crystal & space group & theory & length of lattice vector a [Å] & c [Å] & lab value \\
\hline
zirconium silicon sulfide (ZrSiS) & P4/nmm, No. 129 & revPBE & 3.568 & 8.192 & a = 3.545, c = 8.058 Å (tetragonal PbFCl type, single crystal, 293 K, single-crystal X-ray diffraction) \\